First-principles data

crystal, symmetry, method, result, experiment
Ba2AuBi, Fm-3m, DFT (PBEsol), frequency of the lowest Γ-point optical mode (negative values denote imaginary frequencies) 33.01 cm⁻¹; directionally averaged linear coefficient of thermal expansion (CTE) at 300 K 21.47 ppm/°C; average Grüneisen parameter at 300 K 1.885; isobaric heat capacity at 300 K 102.56 J/(mol K); entropy at 298.15 K 233.92 J/(mol K), -
BaSrSi, Pnma, DFT (PBEsol), frequency of the lowest Γ-point optical mode (negative values denote imaginary frequencies) 44.24 cm⁻¹; directionally averaged linear coefficient of thermal expansion (CTE) at 300 K 16.07 ppm/°C; average Grüneisen parameter at 300 K 1.215; isobaric heat capacity at 300 K 73.86 J/(mol K); entropy at 298.15 K 131.85 J/(mol K), -
ordered BaS0.5Se0.5, R-3m, r2SCAN meta-GGA, frequency of the lowest Γ-point optical mode (negative values denote imaginary frequencies) 72.51 cm⁻¹; directionally averaged linear coefficient of thermal expansion (CTE) at 300 K 13.25 ppm/°C; linear thermal expansion coefficient perpendicular to the c axis at 300 K 13.35 ppm/°C; linear thermal expansion coefficient parallel to the c axis at 300 K 13.05 ppm/°C; average Grüneisen parameter at 300 K 1.413; isobaric heat capacity at 300 K 49.34 J/(mol K), -
CO2, Pna21, r2SCAN meta-GGA, frequency of the lowest Γ-point optical mode (negative values denote imaginary frequencies) 276.4 cm⁻¹; directionally averaged linear coefficient of thermal expansion (CTE) at 300 K 4.574 ppm/°C; average Grüneisen parameter at 300 K 0.822; isobaric heat capacity at 300 K 33.45 J/(mol K); entropy at 298.15 K 21.510 J/(mol K), -
BaAs, P-6m2, DFT (PBEsol), frequency of the lowest Γ-point optical mode (negative values denote imaginary frequencies) 83.18 cm⁻¹; directionally averaged linear coefficient of thermal expansion (CTE) at 300 K 11.60 ppm/°C; linear thermal expansion coefficient perpendicular to the c axis at 300 K 10.41 ppm/°C; linear thermal expansion coefficient parallel to the c axis at 300 K 13.97 ppm/°C; average Grüneisen parameter at 300 K 0.966; isobaric heat capacity at 300 K 49.24 J/(mol K), -
Ba2CaTe3, P-3m1, PET-OMAD-S (machine-learned potential), frequency of the lowest Γ-point optical mode (negative values denote imaginary frequencies) 58.73 cm⁻¹; directionally averaged linear coefficient of thermal expansion (CTE) at 300 K 17.70 ppm/°C; linear thermal expansion coefficient perpendicular to the c axis at 300 K 12.53 ppm/°C; linear thermal expansion coefficient parallel to the c axis at 300 K 28.04 ppm/°C; average Grüneisen parameter at 300 K 1.660; isobaric heat capacity at 300 K 150.78 J/(mol K), -
RuAl2, Fddd, DFT-LDA, frequency of the lowest Γ-point optical mode (negative values denote imaginary frequencies) 135.5 cm⁻¹; directionally averaged linear coefficient of thermal expansion (CTE) at 300 K 7.881 ppm/°C; average Grüneisen parameter at 300 K 1.683; isobaric heat capacity at 300 K 64.77 J/(mol K); entropy at 298.15 K 64.44 J/(mol K), "heat capacity = 62.01 J/(mol K) (orthorhombic TiSi2 type, ceramic, 300 K, laser flash)"
Hf2Pd, I4/mmm, r2SCAN meta-GGA, frequency of the lowest Γ-point optical mode (negative values denote imaginary frequencies) 112.4 cm⁻¹; directionally averaged linear coefficient of thermal expansion (CTE) at 300 K 10.29 ppm/°C; average Grüneisen parameter at 300 K 2.082; isobaric heat capacity at 300 K 75.63 J/(mol K); entropy at 298.15 K 127.56 J/(mol K), -
A15 Nb3Ir, -, PET-OMAD-S (machine-learned potential), frequency of the lowest Γ-point optical mode (negative values denote imaginary frequencies) 107.9 cm⁻¹; directionally averaged linear coefficient of thermal expansion (CTE) at 300 K 6.408 ppm/°C; average Grüneisen parameter at 300 K 1.666; isobaric heat capacity at 300 K 96.56 J/(mol K); entropy at 298.15 K 143.04 J/(mol K), -
Ba2MgSeO6, Fm-3m, DFT (PBEsol), frequency of the lowest Γ-point optical mode (negative values denote imaginary frequencies) 134.9 cm⁻¹; directionally averaged linear coefficient of thermal expansion (CTE) at 300 K 12.44 ppm/°C; average Grüneisen parameter at 300 K 1.817; isobaric heat capacity at 300 K 204.4 J/(mol K); entropy at 298.15 K 206.3 J/(mol K); n_e − n_o 0.000, -
ordered Sc0.5Al0.5N, Pmmm, PET-OMAD-S (machine-learned potential), frequency of the lowest Γ-point optical mode (negative values denote imaginary frequencies) 159.3 cm⁻¹; directionally averaged linear coefficient of thermal expansion (CTE) at 300 K 9.448 ppm/°C; average Grüneisen parameter at 300 K 2.030; isobaric heat capacity at 300 K 36.96 J/(mol K); entropy at 298.15 K 29.10 J/(mol K), -
MgY3C, Pm-3m, r2SCAN meta-GGA, frequency of the lowest Γ-point optical mode (negative values denote imaginary frequencies) 109.0 cm⁻¹; directionally averaged linear coefficient of thermal expansion (CTE) at 300 K 8.033 ppm/°C; average Grüneisen parameter at 300 K 1.040; isobaric heat capacity at 300 K 119.55 J/(mol K); entropy at 298.15 K 165.20 J/(mol K), -
stannite-type Cu2HgSnTe4, -, DFT (PBEsol), frequency of the lowest Γ-point optical mode (negative values denote imaginary frequencies) 37.20 cm⁻¹; directionally averaged linear coefficient of thermal expansion (CTE) at 300 K 7.663 ppm/°C; average Grüneisen parameter at 300 K 0.863; isobaric heat capacity at 300 K 194.96 J/(mol K); entropy at 298.15 K 360.00 J/(mol K), -
AgScS2, P3m1, PET-OMAD-S (machine-learned potential), frequency of the lowest Γ-point optical mode (negative values denote imaginary frequencies) 64.59 cm⁻¹; directionally averaged linear coefficient of thermal expansion (CTE) at 300 K 9.574 ppm/°C; linear thermal expansion coefficient perpendicular to the c axis at 300 K -8.775 ppm/°C; linear thermal expansion coefficient parallel to the c axis at 300 K 46.27 ppm/°C; average Grüneisen parameter at 300 K 1.134; entropy at 298.15 K 140.40 J/(mol K), -
VMo, Cmmm, DFT (PBEsol), frequency of the lowest Γ-point optical mode (negative values denote imaginary frequencies) 236.1 cm⁻¹; directionally averaged linear coefficient of thermal expansion (CTE) at 300 K 6.033 ppm/°C; average Grüneisen parameter at 300 K 1.595; isobaric heat capacity at 300 K 46.94 J/(mol K); entropy at 298.15 K 52.76 J/(mol K), -
NiAs-type IrSn, -, DFT (PBEsol), frequency of the lowest Γ-point optical mode (negative values denote imaginary frequencies) 105.1 cm⁻¹; directionally averaged linear coefficient of thermal expansion (CTE) at 300 K 7.195 ppm/°C; linear thermal expansion coefficient perpendicular to the c axis at 300 K 7.119 ppm/°C; linear thermal expansion coefficient parallel to the c axis at 300 K 7.348 ppm/°C; average Grüneisen parameter at 300 K 1.766; isobaric heat capacity at 300 K 49.24 J/(mol K), -